When chalcopyrite MgSiAs2 is calculated with AFQMC on cohesion (with the RPA's size correction), the auxiliary-field QMC cohesive energy E_coh is 3.46 eV atom⁻¹ and the relative correlation contribution to the cohesive energy is 46 %. When TiNbCo4 (No. 160) is calculated with PBEsol, the net magnetic moment μ is 0.15 μB/atom. We ran r²SCAN on TaCrSi4 (No. 12) and found that its reflectance at 450 nm is 47 %, its reflectance at 550 nm is 50 %, its reflectance at 633 nm is 47 % and its reflectance at 650 nm is 46 %. When Li4CdP2 (No. 166) is calculated with MACE-MPA-0 (machine-learned potential), the average volume per atom is 19.2 Å³ per atom. When V2Mo (Fmmm) is calculated with r²SCAN, the distance between nearest vanadium atoms is 2.52 Å and the NN V–Mo separation is 2.62 Å. When ScSb3Te6 (No. 166) is calculated with HSE06 with spin–orbit coupling, the undoped a-axis Seebeck coefficient at 600 K is -222 μV K⁻¹, the undoped a-axis Seebeck coefficient at 900 K is -183 μV K⁻¹, the Seebeck coefficient S_c of the undoped material at 600 K is 802 μV K⁻¹ and the Seebeck coefficient S_c of the undoped material at 900 K is 544 μV K⁻¹. When SrBi2F8 (No. 12) is calculated with r²SCAN, the calculated minimum vertical band gap in the presence of SOC is 4.27 eV. We ran r²SCAN on Ge on Al's site next to Zn on Al's site in alpha-Al2O3 (R-3c) and found that its minimum energy found with respect to the nearest pair for charge 0 and defect–defect distance 3.85 Å is 0.35 eV. When rocksalt YN (No. 225) (+0.8% biaxial strain parallel to (110)) is calculated with r²SCAN, the strain energy is 2.072 meV/atom and the average in-plane stress (σ_xx + σ_yy)/2 (tensile > 0) is 3.020 GPa. We ran r2SCAN+rVV10 on Im-3m Cs(100) on P4/nmm PrOI(001) (remark: this method failed a lab check: work of separation) and found that its work of separation (WoS) is 0.17 J m⁻². When LaMgCuAg (F-43m) is calculated with r²SCAN, the volumetric mass density is 6.29 g/cm^3. When SrRh2Si2 (No. 139) is calculated with PBEsol, the volumetric mass density is 6.676 g/cm^3, the average nearest-neighbor distance is 2.547 Å, the lattice parameter a is 4.100 Å, the lattice constant c is 10.35 Å and the mean distance between the strontium site and the 16 closest atoms is 3.254 Å. When Sr5Sb2OS (P4/mmm) is calculated with r2SCAN+rVV10 (remark: has imaginary modes; without LO-TO splitting), the ω_max(Γ) is 345 cm⁻¹. When C16H10CdN4O4S2 (No. 2) is calculated with r2SCAN+rVV10, the average Cd Bader charge is 1.37 e, the average C Bader charge is 0.38 e, the average O Bader charge is -1.26 e, the average N Bader charge is -1.31 e, the average H Bader charge is 0.24 e and the average S Bader charge is 0.22 e. When Fe2TiO5 (No. 63) is calculated with r2SCAN+U, the calculated minimum direct band gap is 2.59 eV. Measurements on Fe2TiO5 (alloy, Cmcm) find a smallest direct gap of 2.16 eV (diffuse reflectance). We ran HSE06 with spin–orbit coupling on valence-band holes in InAlSe2 (No. 15) and found that its (S²σ/τ)_max at room temperature is 5.7 ×10¹⁰ W/(m K² s), its (S²σ/τ)_max at T = 600 K is 16 ×10¹⁰ W/(m K² s) and its (S²σ/τ)_max at T = 900 K is 32 ×10¹⁰ W/(m K² s). When GaSi2Te6 (No. 15) is calculated with r2SCAN+rVV10, the calculated band gap including spin-orbit coupling is 0.00 eV. We ran MACE-MPA-0 (machine-learned potential) on KCl2 (No. 139) (constrained to the RbCl2 lattice) and found that its wavenumber of the lowest-lying optical phonon at the Brillouin zone centre (negative if imaginary) is 30.16 cm⁻¹. We ran r2SCAN with HSE06 band edges on alumina with a Ni3Ir metal gate (remark: a learned potential made the glass; doubtful) and found that its hole injection barrier is 3.93 eV. When La2Pd2Pt4P (No. 139) is calculated with r²SCAN, the formation energy from the elements is -0.96 eV atom⁻¹. We ran HSE06 on Ca2CoO4 (No. 71) and found that its max abs(m) in Co atomic spheres is 0.95 Bohr magnetons. We ran r2SCAN+rVV10 on cubic zinc diselenide (100) on top of tetragonal nickel fluoride (110) and found that its work of separation (WoS) is 0.66 J m⁻², its minimum distance across the interface d_min is 2.21 Å and its interface dipole barrier is -1.26 eV. We ran r²SCAN on NaCdVO4 (No. 63) and found that its average Na Bader charge is 0.89 e, its average Cd Bader charge is 1.40 e, its average V Bader charge is 2.24 e and its average O Bader charge is -1.13 e. We ran r²SCAN on the MgCo2B2 (001) surface (No. 139) (top layer a half-occupied layer of Mg, then B) and found that its out-of-plane displacement of outer magnesium atoms (positive away from the slab centre) is -0.21 Å. When Ta3MoMn4 (Im-3m) is calculated with r²SCAN, the formation energy from the elements is -0.01 eV atom⁻¹. We ran r²SCAN on V3S4 (No. 176) and found that its average second-order on-site IFC of V atoms is 152 N/m and its average second-order on-site IFC of S atoms is 162 N/m. We ran SevenNet-l3i5 (machine-learned potential) on AlRuGa (No. 47) and found that its formation energy from the elements is -0.50 eV atom⁻¹. We ran r²SCAN on AcCO (No. 12) and found that its electron effective mass is 1.90 m₀. We ran r2SCAN+rVV10 with HSE06 band edges on Ni replacing Cu (Ni_Cu) in YCuTe2 (No. 156) (defect formation energy minimized over growth conditions) (remark: further charges may be stable) and found that its formation energy in the +1 charge state with the Fermi level at the valence band maximum is 1.02 eV, its formation energy in the 0 charge state with the Fermi level at the valence band maximum is 0.77 eV and its formation energy in the -1 charge state with the Fermi level at the valence band maximum is 1.18 eV. We ran r²SCAN on U2IrC2 (No. 139) and found that its net magnetic moment μ is 0.53 μB/atom. We ran r²SCAN on KSc5S8 (No. 12) and found that its energy separation between the two highest valence bands is 0.00 eV. When Ni3VO4(AsO4) (No. 12) is calculated with r2SCAN+U, the specific heat at constant volume at 298 K is 0.552 J/(g K).